Calculated properties

Calculations on TiTa2Ru3 (P4/mmm) with r2SCAN yield a density of states within about 0.2 eV of the Fermi level of 0.875 states/eV per atom. With PBE, we obtain for Nb3V3RhGa (R3) a formation energy of -0.2 eV/atom. With r2SCAN, we obtain for LiBeBO3 (P21) a bulk modulus of 187 GPa, a shear modulus of 138 GPa and a Young's modulus of 331 GPa. Calculations on cubic CdF2 with r2SCAN yield a volume of 13 Å³/atom. In the lab, it shows a volume of 13.03 Å³/atom (diffraction). With PBEsol with the coupling to phonons, we obtain for Sc3PbC (Pm-3m) a Sommerfeld coefficient γ of 6.86 mJ/(mol K²). Calculations on Nb8S (Amm2) with r²SCAN, from the Fermi surface yield a mean plasma frequency of 4.82 eV. With r²SCAN+D3, we obtain for rhombohedral Bi2Te3 (R-3m) a net magnetic moment of 0.0 μB/atom. With HSEsol, we obtain for Cs2ThCl6 (Fm-3m) a formation energy of -2.3 eV/atom. Experiment gives Cs2ThCl6 (P-3m1) a formation enthalpy of -2128 kJ/mol, or -2.451 eV/atom (298 K, solution calorimetry in hydrochloric acid). Calculations on Nb2NiC2 (I4/mmm) with r2SCAN yield a density of 7.77 g/cm³, an energy above competing phases of -31 meV/atom, a cohesive energy of 7.09 eV/atom and a states at Fermi level of 0.30 per eV per atom. Calculations on PbFCl-type SrClF with r²SCAN, at 300 K with vibrations yield a volume at 300 K with vibrations by r2SCAN of 20.23 Å³ per atom. As measured, it has a volume of 19.74 Å³/atom (diffraction). Calculations on BaSr2F6 (P-3m1) with PBE0 yield a computed least direct gap of 9.63 eV, a density of 4.49 g/cm³ and an energy above competing phases of 14 meV/atom. Calculations on Ca3SnTe4 (I4/mmm) with r²SCAN+rVV10 yield a density of 4.85 g/cm³, an energy above competing phases of 13 meV/atom and a cohesive energy of 4.02 eV/atom. Calculations on hcp Hf (P63/mmc) with r2SCAN yield a density of states within about 0.2 eV of the Fermi level of 0.664 states/eV per atom, a mean Fermi velocity of 4.612 10⁵ m/s, a Drude plasma energy (mean over directions) of 4.289 eV, a Drude plasma energy (in the basal plane) of 4.218 eV, a Drude plasma energy (along c) of 4.426 eV and a resistivity times mean free path, ρλ (mean over directions) of 14.11 10⁻¹⁶ Ω m². Calculations on Na2Te (Fm-3m) with WC yield a volume of 32 Å³/atom. As measured, Na2Te (Fm-3m) has a volume of 32.60 Å³/atom (diffraction). With PBE+D3(BJ), we obtain for BaCO3 (R3m) (uniaxially strained by +3% along [0001]) a mean electron effective mass of 0.88 m_e. With PBEsol, we obtain for NbMo2 (P-3m1) a phonon-limited resistivity at 300 K of 4 μΩ cm.